Calculated properties

TiAlN2 (space group P4/mmm) | PET-OMAD-S (machine-learned potential) | shear modulus (Hill average): 179.8 GPa | Young's modulus (Hill average): 426.6 GPa | elastic constant C11: 537.7 GPa | elastic constant C12: 51.44 GPa | elastic constant C13: 118.9 GPa | elastic constant C33: 391.0 GPa [experimental value: Ti0.5Al0.5N (alloy): Young's modulus 450 GPa (film, approximate, sputtered coating, residual stress -1.5 GPa)]
Mo2ZrCN2 (space group P3m1) | PET-OMat-S (machine-learned potential) | shear modulus (Hill average): 75.89 GPa | Young's modulus (Hill average): 208.5 GPa | elastic constant C11: 444.1 GPa | elastic constant C12: 183.1 GPa | elastic constant C13: 215.0 GPa | elastic constant C33: 370.2 GPa
hcp ruthenium (space group P63/mmc) | PET-OMAD-S (machine-learned potential) | shear modulus (Hill average): 191.7 GPa | Young's modulus (Hill average): 480.9 GPa | elastic constant C11: 583.1 GPa | elastic constant C12: 177.1 GPa | elastic constant C13: 194.7 GPa | elastic constant C33: 635.9 GPa [experimental value: shear modulus 173 GPa (hcp, 298 K, annealed), Young's modulus 414 GPa (hcp, 293 K, static), C11 563 GPa (hexagonal, single crystal, 298 K), C12 187.8 GPa (hcp, single crystal, 298 K, adiabatic), C13 168 GPa (hexagonal, single crystal, 298 K), C33 624 GPa]
Nb2PSbS2 (space group Cm) | PET-OMAD-S (machine-learned potential) | shear modulus (Hill average): 48.50 GPa | Young's modulus (Hill average): 122.2 GPa | highest zone-centre vibration of the computed cell: 391.5 cm⁻¹ | Poisson's ratio (Hill average): 0.260 | longitudinal speed of sound in a polycrystal: 5.003 km/s | transverse speed of sound in a polycrystal: 2.849 km/s